Computed values

At the r²SCAN+U level, In6 Mg1 O12 W1 in P-1 shows a formation energy relative to the convex hull of 57 meV atom⁻¹ and a ρ of 7.17 g/cm^3. At the r²SCAN+rVV10 level, Bi2 Eu1 Mg2 in P-3m1 shows a formation energy relative to the convex hull of 0.0 meV atom⁻¹, an E_coh of 2.95 eV per atom, a ρ of 6.67 g/cm^3 and a formation energy E_f calculated with spin–orbit coupling (SOC) of -0.696 eV per atom. At the r²SCAN+rVV10 level, Br8 K3 Mg1 Tl3 in R-3m shows a formation energy relative to the convex hull of 41 meV atom⁻¹, an E_coh of 3.05 eV per atom, a ρ of 4.22 g/cm^3 and a formation energy E_f calculated with spin–orbit coupling (SOC) of -1.445 eV per atom. At the r2SCAN meta-GGA level, NaFeTiS3 in P21/m shows a formation energy relative to the convex hull of 10 meV atom⁻¹, an E_coh of 4.46 eV per atom and a ρ of 3.25 g/cm^3. According to r²SCAN+U+rVV10, Cr1 I5 Rb2 in Cm has a formation energy relative to the convex hull of 65 meV atom⁻¹, a ρ of 4.10 g/cm^3 and a formation energy E_f calculated with spin–orbit coupling (SOC) of -1.062 eV per atom. At the r²SCAN+rVV10 level, (NH4)4P4S8·2H2O in Pbam shows a formation energy relative to the convex hull of 14 meV atom⁻¹, an E_coh of 3.41 eV per atom and a ρ of 1.65 g/cm^3. According to r²SCAN+U, Ca1 Co1 Mg14 O16 in P4/mmm has a formation energy relative to the convex hull of 37 meV atom⁻¹ and a ρ of 3.74 g/cm^3. According to r2SCAN meta-GGA, Cs2OsH7 in C2/c has a formation energy relative to the convex hull of 53 meV atom⁻¹, an E_coh of 2.77 eV per atom, a ρ of 4.43 g/cm^3 and a formation energy E_f calculated with spin–orbit coupling (SOC) of -0.185 eV per atom. According to r²SCAN+U, Al1 O4 W1 in C2/m (remark: Two compounds that might be among its lowest competing phases, W8O21 (from the Materials Project, space group Pbam, with 116 atoms in its primitive cell) and W25O73 (from the Materials Project, space group P2/c, with 196 atoms in its primitive cell), went uncalculated, so the energy above the hull may be too low) has a formation energy relative to the convex hull of 0.0 meV atom⁻¹. According to r2SCAN meta-GGA, Cu2SiSe3 in Cmc21 has a formation energy relative to the convex hull of 24 meV atom⁻¹, an E_coh of 3.69 eV per atom and a ρ of 5.24 g/cm^3. Experimentally, Cu2SiSe3 (β, monoclinic, Cc) has a density of 5.237 g/cm³ (X-ray density). According to r2SCAN meta-GGA, akimotoite (MgSiO3) in R-3 has a formation energy relative to the convex hull of 109 meV atom⁻¹, an E_coh of 5.94 eV per atom and a ρ of 3.80 g/cm^3. As measured, it has a density of 3.8 g/cm³ (ilmenite, 298 K). At the r²SCAN+rVV10 level, C12H13Br2OP in Cc shows a formation energy relative to the convex hull of 165 meV atom⁻¹, an E_coh of 4.69 eV per atom and a ρ of 1.91 g/cm^3. At the r2SCAN meta-GGA level, SrAgVO4 in P21/m shows a formation energy relative to the convex hull of 66 meV atom⁻¹, an E_coh of 5.31 eV per atom and a ρ of 4.91 g/cm^3. According to r²SCAN+rVV10, KH2ICl8 in P-1 has a formation energy relative to the convex hull of 26 meV atom⁻¹, an E_coh of 2.21 eV per atom, a ρ of 2.40 g/cm^3 and a formation energy E_f calculated with spin–orbit coupling (SOC) of -0.742 eV per atom. According to r²SCAN+U, BaMn(AsO4)2 in C2/m has a formation energy relative to the convex hull of 3 meV atom⁻¹ and a ρ of 4.65 g/cm^3. At the r²SCAN+rVV10 level, Am1 Fr2 I6 Na1 in Fm-3m shows a formation energy relative to the convex hull of 5 meV atom⁻¹, a ρ of 5.33 g/cm^3 and a formation energy E_f calculated with spin–orbit coupling (SOC) of -1.548 eV per atom. According to r²SCAN+U, Mo2 O8 Pa1 Zn1 in I-4 has a formation energy relative to the convex hull of 136 meV atom⁻¹, a ρ of 7.54 g/cm^3 and a formation energy E_f calculated with spin–orbit coupling (SOC) of -2.414 eV per atom. At the r²SCAN+rVV10 level, Au1 Cl1 Cs1 I2 in I4/mmm shows a formation energy relative to the convex hull of 5 meV atom⁻¹, an E_coh of 2.74 eV per atom, a ρ of 5.58 g/cm^3 and a formation energy E_f calculated with spin–orbit coupling (SOC) of -0.970 eV per atom. At the r²SCAN+rVV10 level, Cs1 Dy2 Li1 S4 in Cmcm (remark: 4f levels left out) shows a formation energy relative to the convex hull of 15 meV atom⁻¹ and a ρ of 5.06 g/cm^3. According to r²SCAN+rVV10, C13H13Cl3CuN4O2 in P-1 has a formation energy relative to the convex hull of 175 meV atom⁻¹, an E_coh of 4.86 eV per atom and a ρ of 1.89 g/cm^3. At the r²SCAN+rVV10 level, C12H15NOS in P-1 shows a formation energy relative to the convex hull of 148 meV atom⁻¹, an E_coh of 4.74 eV per atom and a ρ of 1.39 g/cm^3. According to r²SCAN+rVV10, As2 Au2 K3 Rb1 in Pm has a formation energy relative to the convex hull of 4 meV atom⁻¹, an E_coh of 2.76 eV per atom, a ρ of 5.26 g/cm^3 and a formation energy E_f calculated with spin–orbit coupling (SOC) of -0.590 eV per atom. According to r2SCAN meta-GGA, gamma-erbium disilicate (remark: 4f levels left out) has a formation energy relative to the convex hull of 0.0 meV atom⁻¹ and a ρ of 6.03 g/cm^3. Measurements on it find a density of 5.98 g/cm³ (X-ray density). According to r²SCAN+U, F6 Li1 Mo1 Sr1 in P312 has a formation energy relative to the convex hull of 4 meV atom⁻¹ and a ρ of 3.89 g/cm^3.